DFT results

Within r²SCAN, orthorhombic ZrPbF₆ (No. 67) is found to have a calculated VBM–CBM gap of 5.62 eV.
Within LDA, Cs2Cd2SnTe4 (C2/m) (-2% uniaxial strain along [100]) (remark: doubtful: the k-points may have missed a band edge, or a crossing of bands) is found to have a calculated VBM–CBM gap of 0.94 eV.
Within LDA, C14H8ClNO2 (P212121) is found to have a calculated VBM–CBM gap of 1.73 eV.
monoclinic BiCoMgK₃O₆ (No. 5) was studied in PBEsol+DMFT, where its calculated VBM–CBM gap equals 1.87 eV.
Nd4O4Se3 (Amm2) was studied in DD-r²SCANH (remark: 4f levels left out), where its calculated VBM–CBM gap equals 2.39 eV. Experiment gives it an optical gap of 1.9 eV (roughly, at an unstated temperature, by diffuse reflectance).
orthorhombic MoCa₂BaN₄ (No. 61) was studied in HSE06, where its calculated VBM–CBM gap equals 3.41 eV.
cubic PdSe₂ (No. 205) was studied in BEEF-vdW, where its calculated VBM–CBM gap equals 0.00 eV. Experimentally, PdSe2 (layered pentagonal, Pbca) has a band gap of 0.5 eV (optical transmission and reflection).
trigonal Ga₂Tl₂S₃Te (No. 156) (under 1.5 GPa pressure) was studied in HSE06+D3(BJ), where its calculated VBM–CBM gap equals 0.73 eV.
orthorhombic MnSeO₄ (No. 31) was studied in r²SCAN+U, where its calculated VBM–CBM gap equals 2.93 eV.
triclinic C₁₃H₁₂Cl₂O₆Zn (No. 2) was studied in HSE06, where its calculated VBM–CBM gap equals 3.38 eV.
Within r²SCAN+rVV10, cubic YRbFr₂Cl₆ (No. 225) is found to have a calculated VBM–CBM gap of 5.50 eV.
triclinic AgSb₂F₁₂ (No. 2) (biaxial ε∥ = +1.6%, (001) plane) was studied in HSE06+D3(BJ), where its calculated VBM–CBM gap equals 0.00 eV.